rock-salt LaS (Fm-3m): calculated and measured properties

Density. Calculations give 5.805 g/cm³ with DFT (PBEsol), 5.56 g/cm³ with DFT (r2SCAN), 5.591 g/cm³ with DFT (PBE), 5.63 g/cm³ with r2SCAN+rVV10 and 5.913 g/cm³ with DFT-LDA. Experiment gives 5.75 g/cm³ (293 K) and 5.61 g/cm³ (cubic, 298 K).

Bulk modulus. Calculations give 85.7 GPa with rev-vdW-DF2, 95.91 GPa with DFT-LDA, 94.1 GPa with RPA, on the r2SCAN+rVV10 structure, 86.9 GPa with vdW-DF3-opt2, 84.6 GPa with DFT (r2SCAN), 87.8 GPa with PBE0, 87.8 GPa with r2SCAN+D3, 87.3 GPa with PBE+D3, 85.2 GPa with PET-MAD, Reuss's bound at 300 K, on a structure that the potential relaxed and DFT didn't, 81.17 GPa with CHGNet 0.3.0 (machine-learned potential), 90.39 GPa with DFT (PBEsol), 87 GPa with hybrid DFT (HSE06), 81 GPa with DFT (PBE) and 83.42 GPa with SevenNet-l3i5 (machine-learned potential). In the lab it is 89 GPa and 83 GPa (fcc).

Thermal expansion at 300 K. Calculations give 10.4 10⁻⁶/K with DFT (r2SCAN), 9.3 10⁻⁶/K with r2SCAN+rVV10, quasi-harmonic to first order, 9.2 10⁻⁶/K with PBEsol, quasi-harmonic to first order, 9.7 10⁻⁶/K with r2SCAN+rVV10, 9.677 10⁻⁶/K with DFT (PBEsol) and 9.9 10⁻⁶/K with r2SCAN, quasi-harmonic to first order. In the lab it is 11.6 10⁻⁶/K (300 K) and 11.5 10⁻⁶/K.

Volume. Calculations give 26.57 Å³/atom with LAK, 25.39 Å³/atom with PET-OMat-S (machine-learned potential), 25.14 Å³/atom with PBE0, 24.69 Å³/atom with PBEsol, at 300 K with vibrations, on the crystal relaxed again in that, 25.64 Å³/atom with optB88-vdW, 25.4 Å³/atom with SevenNet-l3i5 (machine-learned potential), 24.03 Å³/atom with DFT-LDA, 24.46 Å³/atom with DFT (PBEsol), 24.63 Å³/atom with vdW-DF-cx, 25.21 Å³/atom with r2SCAN+D4, 25.44 Å³/atom with DFT (PBE), 24.91 Å³/atom with vdW-DF3-opt2, 23.62 Å³/atom with PBEsol+D3(BJ) and 25.14 Å³/atom with r2SCAN+D3. In the lab it is 24.24 Å³/atom (diffraction) and 25.08 Å³/atom (diffraction).

Resistivity at 300 K. Calculations give 14.39 μΩ cm with DFT (PBEsol) and 18.15 μΩ cm with DFT (r2SCAN). Measurements give 25 μΩ cm (295 K) and 30 μΩ cm (NaCl type).

Melting point. Calculations give 2599 K with DFT (PBEsol). Experiment gives 2327 °C, or 2600 K (NaCl type) and 2330 °C, or 2603 K.

Entropy at 300 K. Calculations give 65.86 J/(K mol LaS) with DFT (PBEsol). In the lab it is 73.2 J/(mol K) (standard entropy, 298.15 K) and 17 cal/(mol K) (standard entropy, 298 K).

Superconducting temperature. Calculations give 0.3 K with isotropic Eliashberg theory in r2SCAN, 0.34 K with DFT (r2SCAN), 0.38 K with r2SCAN, by McMillan's formula and 0.39 K with r2SCAN, by Allen and Dynes formula. In the lab it is 0.84 K and 0.8 K.

Heat capacity at 300 K. Calculations give 47.9 J/(K mol LaS) with DFT (PBEsol), 48 J/(K mol LaS) with PBEsol, quasi-harmonic to first order, at constant pressure, with the electrons' part, if any, 48.2 J/(K mol LaS) with r2SCAN, quasi-harmonic to first order, at constant pressure, with the electrons' part, if any and 48 J/(K mol LaS) with r2SCAN+rVV10, quasi-harmonic to first order, at constant pressure, with the electrons' part, if any. Measurements give 11.498 cal/(mol K) (heat capacity, 298 K).

Band gap. Calculations give 0.00 eV with DFT (PBE), 0.00 eV with hybrid DFT (HSE06), 0.00 eV with r2SCAN+D4, 0.00 eV with DFT-LDA, 0.00 eV with DFT (PBEsol), 0.00 eV with HSEsol, 0.00 eV with WC, 0.00 eV with DFT (r2SCAN), 0.00 eV with r2SCAN+rVV10, 0.00 eV with rSCAN, 0.00 eV with vdW-DF3-opt1, 0.00 eV with r2SCAN-L, 0.00 eV with r2SCAN+D3(BJ) and 0.00 eV with revTPSS. Measurements give 0 eV (a metal, no gap).